Simulation summary

r2SCAN predicts that Zr3RhS6 (R-3) has a distance to the convex hull of 40 meV atom⁻¹, an E_coh of 5.60 eV per atom, a density of states at the Fermi level of 0.31 per eV per atom, an unrenormalised electronic heat capacity coefficient of 7.3 mJ/(mol K²) and a crystallographic density Dx of 4.76 g/cm³.
r²SCAN+rVV10 gives HgInAsSe (R3m) a distance to the convex hull of 24 meV atom⁻¹, an E_coh of 2.61 eV per atom, a density of states at the Fermi level of 0.002 per eV per atom, an unrenormalised electronic heat capacity coefficient of 0.020 mJ/(mol K²), a crystallographic density Dx of 6.83 g/cm³ and a formation enthalpy with spin-orbit coupling of -0.327 eV per atom.
r2SCAN gives ZrAsSe (P4/nmm) a distance to the convex hull of 89 meV atom⁻¹, an E_coh of 4.89 eV per atom, a density of states at the Fermi level of 0.36 per eV per atom, an unrenormalised electronic heat capacity coefficient of 2.52 mJ/(mol K²) and a crystallographic density Dx of 6.83 g/cm³.
r²SCAN, harmonic gives orthorhombic nickel monosilicide (NiSi) (Pnma) an upper-to-lower edge frequency ratio of the lowest phonon band gap (r2SCAN, 1 if no gap) of 1, a zero-point energy EZP from r2SCAN phonons of 49.0 meV atom⁻¹ and a vibrational contribution to the entropy at 298 K using the r²SCAN functional of 45.0 J/(mol K). Experimentally, it has a standard entropy of 44.4 J/(mol K) (298 K).
r²SCAN, harmonic, at constant volume predicts that Ga2Co3Er (P6/mmm) has a molar heat capacity at constant volume at 298 K (harmonic, r²SCAN) of 141.0 J/(mol K).
r²SCAN+rVV10 gives a-Al20.8Hf20.8O29.2N29.2 (remark: a learned potential made the glass) a S_vib at T = 300 K of 2.06 k_B per atom and a ZPE of 79.3 meV atom⁻¹.
r2SCAN gives ReB2-type ruthenium diboride (RuB2) (P6_3/mmc) a distance to the convex hull of 16 meV atom⁻¹, an E_coh of 6.52 eV per atom, a density of states at the Fermi level of 0.35 per eV per atom, an unrenormalised electronic heat capacity coefficient of 2.43 mJ/(mol K²) and a crystallographic density Dx of 7.66 g/cm³. When RuB2 (Pmmn) is measured, the Sommerfeld coefficient is 1.65 mJ/(mol K²) (from 0.085 to 3 K, from the heat capacity, on a polycrystal) and the density is 7.567 g/cm³ (X-ray).
r2SCAN predicts that Nb2AsP (Imm2) has a distance to the convex hull of 8 meV atom⁻¹, an E_coh of 5.72 eV per atom, a density of states at the Fermi level of 0.10 per eV per atom, an unrenormalised electronic heat capacity coefficient of 0.96 mJ/(mol K²) and a crystallographic density Dx of 7.22 g/cm³.